Simulation summary

HSE06+BSE predicts that hexagonal PdSrO3 (P63/mmc) has an energy of the lowest bright exciton of 3.025 eV.

r2SCAN predicts that tetragonal TcZr4 (I4/m) has a bulk modulus of 108 GPa.

optB88-vdW gives orthorhombic HfSi (Cmmm) a volume of 17.9 Å³/atom. Experimentally, HfSi (Pnma) has a volume of 16.97 Å³/atom (diffraction).

r2SCAN predicts that orthorhombic WZrN2 (Pnma) has a density of 11.38 g/cm³, a cohesive energy of 6.99 eV/atom and a states at Fermi level of 0.32 per eV per atom.

r2SCAN+rVV10 with HSE06 band edges predicts that the cubic InP(110)/cubic PbS(110) heterojunction, fit 2 has a valence offset (film less substrate) of -0.304 eV and a conduction offset (film less substrate) of 0.635 eV.

r2SCAN + spin-orbit coupling gives electrons as charge carriers in monoclinic RbVO2(SO4)·3H2O (P21) (remark: The electrons are so heavy that they may hop rather than move in bands, which the calculation assumes) a Seebeck coefficient at 300 K (doping 1e+18 per cm³) of -760 μV/K, a Seebeck coefficient at 300 K (doping 1e+19 per cm³) of -561 μV/K, a Seebeck coefficient at 300 K (doping 1e+20 per cm³) of -363 μV/K and a Seebeck coefficient at 300 K (doping 1e+21 per cm³) of -164 μV/K.

r2SCAN gives orthorhombic CoPu3 (Cmcm) a states at the Fermi level of 1.79 per eV per atom.

AM05 predicts that Mg3Cu2Zn2P4 (P-3m1) has a calculated band gap of 0.00 eV.

r2SCAN+rVV10 shifted to the HSE06 gap gives monoclinic PaK2Sb2Se6 (C2/m) a refractive index at 589 nm (perpendicular to the ab plane) of 2.51, a refractive index at 589 nm (at 29° from a) of 3.00 and a refractive index at 589 nm (at 29° from b) of 3.01.

r2SCAN predicts that tetragonal CdSiP2 (I-42d) has a formation energy of -0.29 eV/atom. Measurements on it find a formation enthalpy of -108.8 kJ/mol.

r2SCAN+U+rVV10 and HSE06 gives monoclinic VBa2Se4 (P21/m) a highest polar longitudinal frequency of 379 cm-1.

r2SCAN+rVV10 predicts that theta-Al2Cu (I4/mcm) has a lattice constant a of 5.986 Å and a lattice constant c of 4.793 Å. As measured, Al2Cu (I4/mcm) has a = 6.052, c = 4.878 Å (tetragonal).

r2SCAN predicts that tetragonal Pd2TiCa (P4/mmm) has a mean Bader charge (Ca) of 1.31 e, a mean Bader charge (Ti) of 1.50 e and a mean Bader charge (Pd) of -1.40 e.

r2SCAN+rVV10 gives cubic Na6GeBr8 (Fm-3m) a nearest neighbours (Ge–Br) of 2.83 Å and a nearest neighbours (Na–Br) of 2.94 Å.

r2SCAN+U predicts that trigonal CrSr3Sb2O9 (P-3m1) has a calculated band gap with spin-orbit coupling of 0.00 eV.

r2SCAN predicts that cubic NiGeTe (P213) has a magnetic moment of 0.00 μB/atom.